## Rh2Ni3 (Immm, no. 71), -1.5% biaxial strain in the (100) plane, other dimensions held
HSE results
magnetic moment: 1.01 μB per atom

## Ta4NiAs (I422, no. 97)
r²SCAN results
R at λ = 450 nm: 51 %
R at λ = 550 nm: 49 %
R at λ = 633 nm: 51 %
R at λ = 650 nm: 52 %

## InAl2As2Sb (Pm)
MACE-MPA-0 (machine-learned potential) results
softest optical mode frequency at q = 0 (negative if unstable): 35.17 cm⁻¹

## CaAuAs (P63/mmc)
r²SCAN results
Ca RMS displacement per axis at 298 K: 0.112 Å
Au RMS displacement per axis at 298 K: 0.113 Å
As RMS displacement per axis at 298 K: 0.109 Å

## Bi2(SeO3)2(SeO4) (C2/c, no. 15)
G0W0 with spin-orbit coupling results
calculated Eg: 5.41 eV

## Ag2YGaSe4 (I-4, no. 82)
PET-MAD-S 1.6 (machine-learned potential) results
softest optical mode frequency at q = 0 (negative if unstable): 13.31 cm⁻¹

## Nb4CoNi (I422, no. 97)
r²SCAN results
average imaginary part of the interband relative permittivity (800–2500 nm): 63

## Na10YbSn12 (I-43m, no. 217)
r²SCAN results
electric field gradient Vzz at Yb: 0.00 ×10²¹ V/m²
electric field gradient Vzz at Sn: -8.87 ×10²¹ V/m²
electric field gradient asymmetry η at the tin nucleus: 0.67

## C6H14N8O2 (C2/c)
r²SCAN+rVV10 results
mean Bader basin volume V_Bader of C: 7.7 Å3
mean Bader basin volume V_Bader of H: 4.5 Å3
mean Bader basin volume V_Bader of O: 19.6 Å3
mean Bader basin volume V_Bader of N: 13.5 Å3

## CsNaHgF6 (P312, no. 149)
r²SCAN results
calculated smallest direct band-gap energy Eg,dir: 1.27 eV
calculated Eg (with SOC): 1.21 eV

## ZrTi3N2 (Amm2, no. 38)
rSCAN results
remark: doubtful: it includes the strain energy of another functional's geometry
ΔHf: -1.43 eV/atom

## TlSc(CO3)2 (C2/c, no. 15)
r²SCAN results
density of states effective mass for electrons: 2.7 m₀
CB effective density of states at 300 K: 1.1e+20 cm⁻³
energy of the next conduction band above the lowest one: 0.06 eV
effective mass (holes): 4.0 m₀
DOS effective mass m*_DOS (holes): 8.1 m₀
effective DOS Nv (T = 300 K): 5.8e+20 cm⁻³

## CaYPtGa (Amm2, no. 38)
r²SCAN results
calculated Eg: 0.00 eV

## MgZnS2 (Pmc21, no. 26), small hole polaron
r²SCAN results
remark: no self-trapped carrier was found
polaron binding energy: 0.00 eV

## Sm2Mo2C3 (C2/m)
r²SCAN results
ΔHf: -0.36 eV/atom

## Ti4SnSb (I4mm, no. 107)
r²SCAN results
N(EF) including spin-orbit coupling: 0.53 per eV per atom

## Ta3Mo7 (C2/m)
r²SCAN results
elastic constant C46: 18.7 GPa

## CaH4Se2Br2 (C2/m)
AM05 results
remark: without LO-TO splitting
highest phonon wavenumber at q = 0 (without LO–TO splitting): 2246 cm⁻¹

## Mn5Pt6Cu (Immm, no. 71)
r²SCAN results
mean Bader basin volume V_Bader of Mn: 10.1 Å3
mean Bader basin volume V_Bader of Pt: 18.7 Å3
mean Bader basin volume V_Bader of Cu: 10.9 Å3

## Y(0001) on a V2C(111) substrate
r²SCAN+rVV10 results
W_sep: 3.18 J/m2
work of adhesion (capped at twice the metal surface energy): 2.42 J/m2
wetting angle: 0 degrees
equilibrium interface separation deq: 1.48 Å

## NaPrTe2 (Fd-3m, no. 227), F_Te, in the growth that favours it most
r²SCAN+rVV10 with HSE06 band edges results
E_form at the VBM (q = +1): -0.38 eV
E_form at the VBM (q = 0): 1.23 eV

## CoNi (R-3m)
r²SCAN results
modulus of rigidity (G): 99.7 GPa
Young's modulus: 261 GPa
lateral contraction ratio ν: 0.31
D_calc: 9.22 g/cm3
K: 224 GPa
AU: 1.6
observed: CoNi (fcc, Fm-3m): shear modulus 69.6 GPa, Young's modulus 183.4 GPa (tensile test)

## Be5C2H2 (P63mc, no. 186)
r²SCAN results
atomic volume: 7.7 Å3/atom

## VMnAl2 (F-43m, no. 216)
SG4 results
atomic volume: 12.6 Å3/atom

## Sr2PdF6 (Cmce, no. 64), n-type conduction
HSE06 with spin–orbit coupling results
remark: The electrons are so heavy that they may hop rather than move in bands, which the calculation assumes
peak thermoelectric power factor per relaxation time at 300 K: 3.3 ×10¹⁰ W/(m K² s)
peak thermoelectric power factor per relaxation time at 600 K: 1.9 ×10¹⁰ W/(m K² s)
peak thermoelectric power factor per relaxation time at 900 K: 1.3 ×10¹⁰ W/(m K² s)

## SrBi2O6 (P-31m, no. 162)
LDA results
a-axis length: 5.531 Å
c lattice constant: 5.223 Å
observed: a = 5.541, c = 5.34 Å (diffraction)

## MgTaRu2 (Fm-3m, no. 225)
r²SCAN results
D_calc: 11.24 g/cm3
energy relative to competing phases: 11 meV/atom
atomisation energy per atom: 5.95 eV/atom
density of states at the Fermi level: 0.70 per eV per atom

## FeBe3 (P4/mmm)
WC results
remark: not the ground state
magnetic moment: 0.00 μB per atom

## Cu2ScInO4 (P-3m1, no. 164)
r²SCAN with HSE06 band edges results
Fermi-level limit for hole doping measured upward from the top of the valence band: -0.26 eV
n-type doping limit below the CBM: 0.38 eV

## inverse spinel magnesium orthostannate (Imma, no. 74), vanadium at the Sn position
r²SCAN with HSE06 band edges results
transition level ε(+/0) measured from the VBM: 2.00 eV
transition level ε(+/0) measured down from the CBM: 2.48 eV
transition level ε(0/-) measured from the VBM: 3.91 eV

## TaWB3 (Cmcm, no. 63)
r²SCAN results
ΔHf: -0.57 eV/atom

## ottemannite (tin sesquisulfide), +1.5% uniaxial strain along [010]
r²SCAN+rVV10 results
calculated Eg: 1.01 eV
observed: unstrained Sn2S3 (Pnma): band gap 1.15 eV (powder, optical measurement)